Computed values

bcc V
functional: TASK
N(E) within ~0.2 eV of EF: 1.600 states/eV per atom
average vF: 4.327 10⁵ m/s
free-carrier plasma energy averaged over all directions: 8.374 eV
direction-averaged resistivity scaling figure of merit (ρ0λ): 3.559 10⁻¹⁶ Ω m²
observed: plasma energy = 5.16 eV (Drude fit by eye to infrared optical constants)

NaPuVBr6 (space group No. 163)
functional: r2SCAN+U+rVV10 shifted to the HSE06 gap
calculated absorption onset relative to the band gap: 0.11 eV
direct absorption onset at α = 10 μm⁻¹: 5.09 eV
α_dir(589 nm): 0.00 per μm
maximum theoretical PV efficiency for a 0.5-micrometer-thick absorber (direct absorption only): 5.4 %

Cu2Ga2Te3Se (space group No. 5), temp. 300 K
functional: r2SCAN+rVV10
size of cubic forces relative to harmonic forces in per cent for classical thermal motion: 21
four-phonon scattering as a percentage of all scattering of heat-carrying phonons: 14
coherence contribution to lattice thermal conductivity in percent: 1

MgB7 (space group No. 74)
functional: r2SCAN + spin-orbit coupling
r2SCAN+SOC band gap: 1.69 eV
observed: band gap = 1.9 eV (single crystal, UV-vis spectroscopy)

baddeleyite (ZrO2), Nb–Cl complex (Nb_{Zr}–Cl_{O})
functional: hybrid DFT (HSE06)
spin magnetic moment in the +4 charge state: 0 Bohr magnetons
spin magnetic moment in the +2 charge state: 0 Bohr magnetons
spin magnetic moment in the +1 charge state: 1 Bohr magnetons
spin magnetic moment in the 0 charge state: 2 Bohr magnetons
spin magnetic moment in the -1 charge state: 1 Bohr magnetons
spin magnetic moment in the -2 charge state: 0 Bohr magnetons

BaSiN2 (space group No. 62)
functional: hybrid DFT (HSE06)
calculated bandgap energy: 3.01 eV
observed: BaSiN2 (Cmce): optical gap = 4.1 eV (roughly, at an unstated temperature)

HfTa4Nb (space group No. 164)
functional: DFT (r2SCAN)
DOS(EF): 1.38 per eV per atom

Cs2NaSbO4 (space group I-4), at 1 GPa
functional: hybrid DFT (HSE06)
change in cell volume: -3.299 %

SrCaZnSb2 (space group No. 36), temp. 300 K
functional: r2SCAN+rVV10
frequency ω at which the normalized cumulative κL reaches 50%: 46 cm-1
frequency ω at which the normalized cumulative κL reaches 90%: 129 cm-1

NaPa2UO8 (space group No. 22)
functional: DFT (r2SCAN)
size of the spin moment per uranium atom with spin-orbit interaction included: 0.78 Bohr magnetons
total spin magnetic moment with spin-orbit coupling: 0.90 μB per formula unit

Al2CS (space group I-42d)
functional: Boltzmann equation in r2SCAN
fractional contribution of intermode tunnelling to κph at room temperature from the phonon Boltzmann equation in r2SCAN: 0.40 %
lattice thermal conductivity anisotropy κ_max/κ_min at room temperature (r2SCAN): 1.12
lattice thermal conductivity along the least conductive direction at room temperature (r2SCAN): 62.2 W/m·K
average frequency-normalised phonon broadening at room temperature at the r2SCAN level: 0.3 %
average lattice thermal conductivity at room temperature from the Boltzmann transport equation with r2SCAN: 64.62 W/m·K

zircon (ZrSiO4), La–Al complex (La_{Zr}–Al_{Si})
functional: PBE0
remark: the host may rearrange around Al_Si–La_Zr(+1)
charge-state transition level (1+/1−) referenced to the VBM: 1.02 eV

S (space group No. 154), sheared by +3.6% between the [1-100] and [11-20] axes
functional: rVV10
calculated lowest direct bandgap: 1.817 eV

CrTi(PO4)2 (space group P1)
functional: r2SCAN+U
density-of-states mass of conduction electrons: 14 m_0
effective density of states at the conduction band edge at room temperature: 1.3e+21 per cm³
energy distance to the next-lowest conduction band with the same spin orientation: 0.10 eV
hole density-of-states effective mass: 16 m_0
effective valence band density of states (300 K): 1.6e+21 per cm³
ΔE to next VB (same spin): 0.13 eV

MoO3 (space group No. 7)
functional: r2SCAN+rVV10 and r2SCAN
Fröhlich polaron constant α of conduction electrons: 2.58
Eb (electron polaron): 182 meV
polaron-renormalized electron effective mass: 2.5 m_0
Fröhlich coupling constant α for holes: 4.30
hole polaron binding energy: 309 meV
average longitudinal optical (LO) phonon energy: 71 meV

rocksalt RbH (space group No. 225)
functional: WC
mean atomic volume: 26.3 Å³ per atom
observed: volume = 27.50 Å³/atom (diffraction)

Sc3IrZn2 (space group No. 139), I4/mmm-ordered, unlike-pair fraction 67%
functional: SCAN
N(E) within ~0.4 eV of EF: 0.523 states/eV per atom

PrPdP (space group P63/mmc)
functional: r2SCAN + spin-orbit coupling
remark: The undoped crystal's own electrons and holes change the coefficient by 10 μV/K or more up to 10²¹ per cm³ at 300 K, up to 10²¹ at 600 K and up to 10²¹ at 900 K, and the second set's often at heavier doping and lower temperature too. Those values, of which some even have their sign reversed, hang on the overlap, and on giving electrons and holes the same relaxation time. r2SCAN can close a real gap. In the DFT code and without spin-orbit coupling, HSE06 gives these bands no gap
intrinsic Seebeck coefficient at room temperature with DOS scattering: 25 uV/K
intrinsic Seebeck coefficient at 600 K with DOS scattering: 41 uV/K
intrinsic Seebeck coefficient at 900 K with DOS scattering: 50 uV/K

CsC3ON3 (space group No. 14)
functional: DFT (r2SCAN)
density-of-states mass of conduction electrons: 16 m_0
effective density of states at the conduction band edge at room temperature: 1.6e+21 per cm³
splitting between the lowest and second-lowest conduction bands: 0.00 eV
mh*: 9.5 m_0
hole density-of-states effective mass: 12 m_0
effective valence band density of states (300 K): 1.1e+21 per cm³

Rb4PbU3O12 (space group No. 229)
functional: DFT (r2SCAN)
asymmetry parameter of the electric field gradient at U: 0.00

Ag2CdSiTe2Se2 (space group No. 42), holes
functional: HSE06 + spin-orbit coupling
Seebeck coefficient at room temperature and a carrier concentration of 1e+18 cm⁻³: 508 uV/K
Seebeck coefficient at room temperature and a carrier concentration of 1e+19 cm⁻³: 316 uV/K
Seebeck coefficient at room temperature and a carrier concentration of 1e+20 cm⁻³: 159 uV/K
Seebeck coefficient at room temperature and a carrier concentration of 1e+21 cm⁻³: 52 uV/K

Pd6Ag2S (space group No. 225)
functional: DFT (r2SCAN)
interband ε2 at 3 eV: 14
interband ε2 at 5 eV: 5.3

InSbSe (space group No. 8), holes
functional: HSE06 + spin-orbit coupling
Seebeck coefficient at 600 K and a carrier concentration of 1e+18 cm⁻³: 595 uV/K
Seebeck coefficient at 600 K and a carrier concentration of 1e+19 cm⁻³: 398 uV/K
Seebeck coefficient at 600 K and a carrier concentration of 1e+20 cm⁻³: 212 uV/K
Seebeck coefficient at 600 K and a carrier concentration of 1e+21 cm⁻³: 73 uV/K

orthorhombic YF3 (space group Pnma), F vacancy, site 8d at 0.17 0.56 0.88
functional: r2SCAN with HSE06 band edges
remark: further charges may be stable
unpaired electron count at charge +1: 0.00
unpaired electron count at charge 0: 1
unpaired electron count at charge -1: 0.00

Ca3Mo2O7 (space group No. 9)
functional: r2SCAN+U
c-axis hole mass mh,c: 2.2 m_0
hole effective mass along the b axis: 3.2 m_0

La3NiRh (space group No. 12)
functional: DFT (r2SCAN)
shear modulus: 7.2 GPa
modulus of elasticity: 20.3 GPa
Poisson's ratio: 0.41
crystal density: 6.72 g/cm3
bulk modulus B: 35.8 GPa
universal anisotropy index (5G_V/GR + KV/KR − 6): 16

Ga5AlN3Sb3 (space group No. 8), (010) slab, 5.6 Å thick
functional: r2SCAN+D3(BJ)+SOC
remark: doubtful: it includes the strain energy of another functional's geometry
γ_surf: 0.71 J/m2

Y2RuZn (space group No. 123)
functional: DFT (r2SCAN)
hyperbolic bandwidth: 0.00 eV
mean interband ε″ (800–2500 nm): 24

Ba2GdNbO6 (space group No. 87)
functional: DFT (r2SCAN)
magnetization: 0.53 T

SrTe3S6 (space group No. 36)
functional: r2SCAN+rVV10
effective mass of electrons: 0.55 m_0

ScNb2Ga2 (space group No. 127)
functional: DFT (r2SCAN)
compression modulus: 140 GPa

AlVWO6 (space group No. 65)
functional: r2SCAN+U
net spin moment: 0.00 μB per atom